DFT results

BrI<sub>2</sub>Nd (#12) | r²SCAN+rVV10 | cell volume per atom 44 A^3/atom
MnInSi (Pnma) | r²SCAN+rVV10 | cell volume per atom 15 A^3/atom
Hf$_2$TiPt$_9$ (P$\bar{3}$m1), biaxial ε$_∥$ = -2.25%, (0001) plane | HISS | cell volume per atom 15 A^3/atom
ZrSe (Pnma) | DFT (r2SCAN) | cell volume per atom 21 A^3/atom
HfZrIn$_6$ (P4/mmm) | DFT (r2SCAN) | cell volume per atom 22 A^3/atom
Ti$_2$CrNi$_9$ (P4/mmm) | DFT (r2SCAN) | cell volume per atom 11 A^3/atom
Au3AgIn3Sn2 (C2221) | SevenNet-0 (machine-learned potential) | cell volume per atom 25 A^3/atom
HfTi3Ga2N2 (P3m1) | DFT (PBEsol) | cell volume per atom 13 A^3/atom
Ba$_2$Mg$_2$As$_2$O (C2/m) | DFT (r2SCAN) | cell volume per atom 24 A^3/atom
YAgSn3 (Pbcm) | DFT (r2SCAN) | cell volume per atom 25 A^3/atom
TiV (Pm) | DFT (r2SCAN) | cell volume per atom 16 A^3/atom
Hf$_4$C (Pm$\bar{3}$m) | DFT (PBEsol) | cell volume per atom 18 A^3/atom
TiCo$_7$ (Fm$\bar{3}$m), biaxial ε$_∥$ = -1.5%, (001) plane | DFT (LDA) | cell volume per atom 10 A^3/atom
La$_4$PAsSb$_2$ (P2/m), uniaxial [001] strain of +0.5% | hybrid DFT (HSE06) | cell volume per atom 32 A^3/atom
Cu$_3$Ag$_3$Al$_2$ (Pmm2) | EAM (force field) | cell volume per atom 15 A^3/atom
L10 AuCu, uniaxial [110] strain of +1% | DFT (PBEsol) | cell volume per atom 14 A^3/atom [experimental value: unstrained AuCu (P4/mmm): volume = 14.39 Å³/atom (diffraction)]
GeSe2 (P63mc), -4.5% biaxial strain in the (0001) plane | vdW-DF-cx | cell volume per atom 22 A^3/atom
Hf4Si2AsPTe4 (I-42m) | vdW-DF2 | cell volume per atom 26 A^3/atom
Zr$_2$InN MAX phase, uniaxial [0001] strain of -1% | HISS | cell volume per atom 17 A^3/atom
C$_{20}$H$_{10}$N$_4$O$_2$ (P$\bar{1}$), pressure: 1 GPa | r²SCAN+D3(BJ) | cell volume per atom 9 A^3/atom [experimental value: C20H10N4O2 (P-1) at ambient pressure: volume = 10.30 Å³/atom (296 K, diffraction)]
Hf$_3$S$_4$Te$_2$ (P3m1) | HSE06+D3(BJ) | cell volume per atom 23 A^3/atom
calcium gallate (Fd$\bar{3}$m) | DFT (r2SCAN) | cell volume per atom 12 A^3/atom [experimental value: CaGa2O4 (P21/c): volume = 13.29 Å³/atom (diffraction)]
ScHfSnC (P$\bar{6}$m2) | DFT (r2SCAN) | cell volume per atom 18 A^3/atom
Cr$_3$Se$_3$S (Cm) | DFT (r2SCAN) | cell volume per atom 19 A^3/atom
YGe3 (Cmcm), +2% uniaxial strain along [010] | r²SCAN+D3(BJ)-ATM | cell volume per atom 21 A^3/atom
Fe$_2$Ni$_3$Rh$_3$ (Pmmm) | DFT (r2SCAN) | cell volume per atom 12 A^3/atom
Zr$_6$AuSn (Pm$\bar{3}$) | PET-OMAD-S (machine-learned potential) | cell volume per atom 21 A^3/atom
Sr2Nb5O9 (P4/mmm) | BEEF-vdW | cell volume per atom 13 A^3/atom [experimental value: volume = 12.90 Å³/atom (293 K, diffraction)]
CuGaO$_3$ (Ibca) | DFT (r2SCAN) | cell volume per atom 10 A^3/atom
Zn$_4$Te$_3$Se (P$\bar{4}$3m) | r²SCAN+rVV10 | cell volume per atom 27 A^3/atom
NaLiZnO2 (P3m1), -1.2% uniaxial strain along [0001] | DFT (PBEsol) | cell volume per atom 11 A^3/atom
perovskite lanthanum scandate, uniaxial [010] strain of -1.2% | DFT (PBEsol) | cell volume per atom 13 A^3/atom [experimental value: unstrained LaScO3 (Pnma): volume = 13.31 Å³/atom (diffraction)]